Task: estimate the DFT-r2SCAN result for SnRaTeO₆ (P312).
Answer: cell volume per atom 17 A^3/atom

Q: What does PET-OMAD-S (machine-learned potential) give for Pb3SnTe4 (R-3m)?
A: The cell volume per atom is 33 A^3/atom.

Q: What does DFT-r2SCAN give for Co₂PuB₂ (I4/mmm)?
A: The cell volume per atom is 12 A^3/atom.

Task: estimate the r2SCAN+rVV10 result for KGeSb (R3m).
Answer: cell volume per atom 32 A^3/atom

Task: estimate the DFT-r2SCAN result for HgCu₂CaBa₂O₆ (P4/mmm).
Answer: cell volume per atom 16 A^3/atom

Q: What does rev-vdW-DF2 give for Ga₃Ru₂ (I4/mmm)?
A: The cell volume per atom is 14 A^3/atom.

Task: estimate the MACE-MPA-0 (machine-learned potential) result for LaBa₃ (Pm-3m).
Answer: cell volume per atom 54 A^3/atom

Q: What does DFT-r2SCAN give for Sr2Pd6Ge (C2/m)?
A: The cell volume per atom is 19 A^3/atom.

Task: estimate the rVV10 result for InGaSb (P63/mmc).
Answer: cell volume per atom 26 A^3/atom

Q: What does r2SCAN+U give for PuGaTl₂Br₆ (P2₁/c)?
A: The cell volume per atom is 35 A^3/atom.

Task: estimate the PET-OMat-S (machine-learned potential) result for IrB2 (Pmmn).
Answer: cell volume per atom 10 A^3/atom

Q: What does r2SCAN+U give for Pu₂Cs₃Cl₉ (R-3c)?
A: The cell volume per atom is 34 A^3/atom.

Q: What does PBEsol+D3 give for MgAs₂ (I4₁22)?
A: The cell volume per atom is 23 A^3/atom.

Task: estimate the DFT-r2SCAN result for Na4PuMo4O16 (I41/a).
Answer: cell volume per atom 15 A^3/atom

Q: What does DFT-r2SCAN give for CuPt₄Sr₂P₃ (P-4m2)?
A: The cell volume per atom is 18 A^3/atom.

Q: What does DFT-HSE06 give for Ga4BP4Sb (R3m) (at 12 GPa)?
A: The cell volume per atom is 18 A^3/atom.

Task: estimate the r2SCAN+U result for PaFe₂AcO₈ (I-4m2).
Answer: cell volume per atom 15 A^3/atom

Task: estimate the DFT-r2SCAN result for ZnSrF₄ (P2₁/c).
Answer: cell volume per atom 14 A^3/atom
In experiments on ZnSrF4 (I41/a), the volume is 14.42 Å³/atom (diffraction).

Task: estimate the DFT-r2SCAN result for ScZrPd6 (P4/mmm).
Answer: cell volume per atom 16 A^3/atom

Q: What does DFT (LDA) give for SnZrC₂ (P3m1)?
A: The cell volume per atom is 16 A^3/atom.

Task: estimate the r2SCAN+rVV10 result for EuAtBr (Pnma).
Answer: cell volume per atom 33 A^3/atom

Q: What does r2SCAN+rVV10 give for InHf2GeTe2 (P-3m1)?
A: The cell volume per atom is 25 A^3/atom.

Task: estimate the DFT-r2SCAN result for BiO₂ (P4₂/mnm) (starting from the Imma phase).
Answer: cell volume per atom 15 A^3/atom
Measurements on BiO2 (P21/m) find a volume of 23.80 Å³/atom (298 K, diffraction).

Q: What does DFT-r2SCAN give for Nb₂Ti (Cmcm) (+2% isotropic strain within the (100) plane)?
A: The cell volume per atom is 18 A^3/atom.